Crystal; Symmetry; System; Method; Remark; Result; experiment
Mg3CdPo4; P-43m; -; r2SCAN+SOC; -; r2SCAN-calculated gap including spin-orbit effects 0.56 eV; -
2H-tungsten diselenide; -; (0001) in-plane biaxial strain of +0.75%; rev-vdW-DF2; -; computed E_g 0.94 eV; unstrained WSe2 (layer-type, P63/mmc): band gap = 1.2 eV
AlCoMnTa; F-43m; -; DFT (r2SCAN); -; "√⟨u²⟩ per Cartesian component for Ta at 298 K 0.049 angstrom; √⟨u²⟩ per Cartesian component for Mn at 298 K 0.052 angstrom; √⟨u²⟩ per Cartesian component for Co at 298 K 0.055 angstrom; √⟨u²⟩ per Cartesian component for Al at 298 K 0.061 angstrom"; -
pyrite-type MgTe2; Pa-3; Mg 2p core level, reference: magnesium, in space group 194; DFT (r2SCAN); -; "binding energy with respect to the top of the valence band 50.10 eV; core-level shift 0.60 eV; initial-state contribution to the core-level shift -0.22 eV; final-state part of the XPS binding energy shift 0.81 eV"; -
GdBa2Cl7; P21/c; (010) surface, Ba-terminated, with Cl and Cl beneath, from the bulk band edges; r2SCAN+rVV10; -; surface electron affinity (EA) 2.70 eV; -
Ba8P3NCl4; R-3m; -; r2SCAN+rVV10; -; "density of states effective mass for electrons 0.88 m_e; N_C (300 K) 2.1e+19 per cm³; CB1–CB2 separation 0.01 eV; valence-band hole effective mass 6.3 m_e; valence-band density-of-states effective mass 7.2 m_e; 300 K effective density of valence-band states N_V 4.9e+20 per cm³"; -
AlGaCdSe3Te; P1; -; GW (G0W0@r2SCAN); -; computed E_g 2.88 eV; -
BiAlTe3; P21/m; -; r2SCAN+rVV10 shifted to the HSE06 gap; -; "index of refraction at 589 nm for light polarized 30° from the c-axis 3.75; refractive index at 589 nm for light polarized along b 4.56; refractive index at 589 nm for light polarized at 32° to a 4.85"; -
Rh2Ti3Si3; Cmcm; -; DFT (r2SCAN); -; "principal component of the electric field gradient at the rhodium site -1.74 ×10²¹ V/m²; EFG asymmetry parameter η at the Rh site 0.09"; -
TaNbCrMn; P4mm; -; r2SCAN+SOC; -; magnetization due to electron spin 0.14 T; -
SnIrMg2; P63/mmc; -; DFT (r2SCAN); -; "ε_2^inter(0.5 eV) 12; ε_2^inter(0.75 eV) 16; ε_2^inter(1 eV) 17; ε_2^inter(1.25 eV) 11; ε_2^inter(1.5 eV) 13; ε_2^inter(2 eV) 14"; -
Zn3Ni2Pd; P4/mmm; (110) surface, film 7.8 angstroms in thickness; DFT (PBEsol); doubtful; density of states N(E) averaged over approximately E_F ± 0.2 eV 0.608 states/eV per atom; -
AgPS; Pnma; V_Ag; hybrid DFT (HSE06); -; "charge-state transition level (0/−1) referenced to the VBM 0.05 eV; charge-state transition level (0/−1) under the CBM 0.84 eV"; -
Ga2Rh3La; P6/mmm; Hg_Ga, 8.33% Hg doping; DFT (PBEsol); -; density of states N(E) averaged over approximately E_F ± 0.4 eV 0.526 states/eV per atom; -
two-layer pseudowollastonite (calcium metasilicate); -; V_Ca, 4c position, (x, y, z) = (0.25, 0.25, 0), growth chemical potentials minimizing the defect's E_form; r2SCAN with HSE06 band edges; further charges may be stable; "ΔE_f(q = +2) with the Fermi energy at the VBM 5.88 eV; ΔE_f(q = -1) with the Fermi energy at the VBM 5.86 eV; ΔE_f(q = -2) with the Fermi energy at the VBM 8.19 eV"; -
SnZnCdSb2Se; P3m1; (10-10) surface; r2SCAN+rVV10; -; γ_surf 0.55 J/m2; -
PaHgBaBr6; P-31c; -; r2SCAN+rVV10; -; formation energy -1.67 eV/atom; -
P63/mmc Nb2GaC(0001) on P42/mnm TaO2(110); -; -; r2SCAN+rVV10; -; "ideal work of separation 3.05 J/m2; closest atomic contact across the interface 1.97 angstrom; contact potential difference Φ(Nb2GaC) − Φ(TaO2) 0.553 eV"; -
TiInNiSe3; P21/m; -; DFT (r2SCAN); -; "magnitude of the In quadrupole coupling constant 84.1 MHz; maximum indium nuclear quadrupole resonance (NQR) frequency 13.9 MHz; principal component of the electric field gradient at the titanium site -2.56 ×10²¹ V/m²; EFG asymmetry parameter η at the Ti site 0.20; magnitude of the Ti quadrupole coupling constant 15.3 MHz; maximum titanium nuclear quadrupole resonance (NQR) frequency 3.26 MHz"; -
Zn2Te3O8; C2/c; -; DFT (r2SCAN); -; "mean onsite force constant of the zinc atoms 140 N/m; mean onsite force constant of the tellurium atoms 437 N/m; mean onsite force constant of the oxygen atoms 210 N/m"; -
ZnO; P3m1; -; hybrid DFT (HSE06); -; mean atomic volume 11.9 Å3/atom; ZnO (P63mc): volume = 11.90 Å³/atom (293 K, diffraction)
AuPS4; P-1; -; r2SCAN+rVV10; -; formation energy -0.18 eV/atom; -
Ti2Se3; R-3c; (10-11) surface, film 5.2 angstroms in thickness; HSEsol; doubtful: it includes the strain energy of another functional's geometry; γ_surf 0.55 J/m2; -
monoclinic Ga2S3; Cc; -1% uniaxial strain along [010]; PET-OMat-S (machine-learned potential); -; wavenumber of the lowest-lying optical phonon at the Brillouin zone centre (negative if imaginary) 73.25 cm-1; -